Simulation summary

* tetragonal TaFeRh2 (P4/mmm): r2SCAN meta-GGA elastic shear modulus 109 GPa, Young's modulus 285 GPa, Poisson's ratio σ 0.30, calculated density 12.9 g/cm^3, bulk modulus of elasticity 242 GPa, Ranganathan–Ostoja-Starzewski anisotropy index 0.43
* rhombohedral MgHf3B4C2 (R-3m): DFT (PBEsol) elastic shear modulus 147 GPa, Young's modulus 356 GPa
* tetragonal Co4Pt (I4/m): r2SCAN meta-GGA elastic shear modulus 85 GPa, Young's modulus 223 GPa
* Td-molybdenum ditelluride: r²SCAN+rVV10 elastic shear modulus 15.3 GPa, Young's modulus 40.7 GPa, Poisson's ratio σ 0.33, calculated density 7.46 g/cm^3, bulk modulus of elasticity 27.8 GPa, Ranganathan–Ostoja-Starzewski anisotropy index 39 [expt.: MoTe2 (P63/mmc): bulk modulus 39.4 GPa (by x-ray diffraction under pressure, on a powder); MoTe2 (hexagonal, P63/mmc): density 7.7 g/cm³ (298 K)]
* Cu2CdSiSe4 (I-42m): r2SCAN meta-GGA elastic shear modulus 26.1 GPa, Young's modulus 69.4 GPa, Poisson's ratio σ 0.33, calculated density 5.41 g/cm^3, bulk modulus of elasticity 67.2 GPa, Ranganathan–Ostoja-Starzewski anisotropy index 0.86
* Li5Cu2Ni3O10 (P-1): r2SCAN meta-GGA elastic shear modulus 86 GPa, Young's modulus 214 GPa
* monoclinic Ba2SrCa3Te6 (C2/m): r²SCAN+rVV10 elastic shear modulus 22.7 GPa, Young's modulus 56.5 GPa, Poisson's ratio σ 0.25, calculated density 4.75 g/cm^3, bulk modulus of elasticity 37.3 GPa, Ranganathan–Ostoja-Starzewski anisotropy index 0.91
* monoclinic TaWO5 (C2/c): r²SCAN+U elastic shear modulus 106 GPa, Young's modulus 275 GPa
* tetragonal potassium pentafluoroaluminate (P4/mmm): r2SCAN meta-GGA elastic shear modulus 18 GPa, Young's modulus 46 GPa
* Y2S3 (Pnma): r2SCAN meta-GGA elastic shear modulus 44.6 GPa, Young's modulus 113 GPa, Poisson's ratio σ 0.27, calculated density 4.20 g/cm^3, bulk modulus of elasticity 82.2 GPa, Ranganathan–Ostoja-Starzewski anisotropy index 0.28 [expt.: Y2S3 (δ, P21/m): density 3.87 g/cm³]
* orthorhombic La2Ru (Pnma): r2SCAN meta-GGA elastic shear modulus 17.6 GPa, Young's modulus 47.0 GPa, Poisson's ratio σ 0.33, calculated density 7.51 g/cm^3, bulk modulus of elasticity 47.0 GPa, Ranganathan–Ostoja-Starzewski anisotropy index 0.39
* orthorhombic Ca2MnGaS5 (Cmc2_1): r2SCAN meta-GGA elastic shear modulus 26.6 GPa, Young's modulus 68.0 GPa, Poisson's ratio σ 0.28, calculated density 3.22 g/cm^3, bulk modulus of elasticity 50.1 GPa, Ranganathan–Ostoja-Starzewski anisotropy index 0.76